Task: estimate the r2SCAN+U result for double perovskite CrCa2SbO6.
Answer: net magnetization 0.30 μB/atom
In the lab, it shows a saturation moment per atom of 0.236 μB (powder, 5 K, magnetometry).

Q: What does r2SCAN+rVV10 give for β-stannous sulfide?
A: The net magnetization is 0.00 μB/atom.

Q: What does r2SCAN+rVV10 give for BiCaO2I (I4mm)?
A: The net magnetization is 0.00 μB/atom.

Task: estimate the r²SCAN result for PtNiRu2O8 (Immm).
Answer: net magnetization 0.13 μB/atom

Task: estimate the r²SCAN result for Al2GaV2 (C2/c).
Answer: net magnetization 0.00 μB/atom

Task: estimate the r2SCAN+U+rVV10 result for Ni(AsF6)2 (P-1).
Answer: net magnetization 0.00 μB/atom

Q: What does r²SCAN give for CuFeSb2 (P-3m1)?
A: The net magnetization is 0.00 μB/atom.

Q: What does r²SCAN give for Pb2HgLi (Pmmm)?
A: The net magnetization is 0.00 μB/atom.

Q: What does r²SCAN give for CrAcOSe2 (C2/m)?
A: The net magnetization is 0.00 μB/atom.

Q: What does r2SCAN+rVV10 give for Pt2BaSb2 (C2/m)?
A: The net magnetization is 0.00 μB/atom.

Task: estimate the r²SCAN result for ZrFe5B2 (Immm).
Answer: net magnetization 1.36 μB/atom

Q: What does r2SCAN+U give for WCoMg2O6 (C2/m)?
A: The net magnetization is 0.00 μB/atom.

Task: estimate the HISS result for Pt2NiAgCo8 (P2/m) (+1% uniaxial strain along [010]).
Answer: net magnetization 1.46 μB/atom

Q: What does HSE03 give for Co2MnMg (P4/mmm) (-2.25% biaxial strain parallel to (001)) (remark: doubtful: it relaxed to a cell whose proportions differ from the given one's by over 8%)?
A: The net magnetization is 1.90 μB/atom.

Q: What does r²SCAN give for Hf3B (R-3m)?
A: The net magnetization is 0.00 μB/atom.

Q: What does r²SCAN give for Zr2NiBaN4 (Cmcm)?
A: The net magnetization is 0.00 μB/atom.

Task: estimate the rVV10 result for MnSn2Se3S3 (Cm).
Answer: net magnetization 0.32 μB/atom

Q: What does r²SCAN give for CrNb8Lu7C16 (P-1) (remark: the magnetic order is undecided)?
A: The net magnetization is 0.00 μB/atom.

Task: estimate the r²SCAN result for NiSi3P4 (Cm).
Answer: net magnetization 0.00 μB/atom

Task: estimate the r2SCAN+rVV10 result for AgIn2PSe2 (I-4m2).
Answer: net magnetization 0.00 μB/atom

Q: What does r²SCAN give for Ga3Ir2La (Cmcm)?
A: The net magnetization is 0.00 μB/atom.

Task: estimate the r²SCAN result for MnGaAl3 (Imma) (spins ferromagnetic).
Answer: net magnetization 0.34 μB/atom

Task: estimate the r2SCAN+U result for TaCrGaO6 (P42nm).
Answer: net magnetization 0.22 μB/atom

Q: What does r2SCAN+rVV10 give for Hf4CaSe8 (R-3m)?
A: The net magnetization is 0.00 μB/atom.

Task: estimate the HSE result for Si2Te3 (R3).
Answer: net magnetization 0.00 μB/atom

Q: What does r²SCAN give for Fe3Ge (Fm-3m)?
A: The net magnetization is 1.79 μB/atom.
Measurements on it find a saturation moment per atom of 1.323 μB (saturation magnetisation).

Task: estimate the optB86b-vdW result for cubic MnKCs2F6.
Answer: net magnetization 0.40 μB/atom

Task: estimate the r²SCAN result for Mn3Al3Si2N8 (P3m1).
Answer: net magnetization 0.00 μB/atom

Task: estimate the r2SCAN+U result for MnZnO2 (I-42m).
Answer: net magnetization 0.00 μB/atom

Q: What does r²SCAN give for GaPd2Ce (Pnma)?
A: The net magnetization is 0.00 μB/atom.

Task: estimate the r²SCAN result for InNiTi4N2 (P-6m2).
Answer: net magnetization 0.01 μB/atom

Task: estimate the r2SCAN+rVV10 result for ZrU3K4S8 (R-3m).
Answer: net magnetization 0.00 μB/atom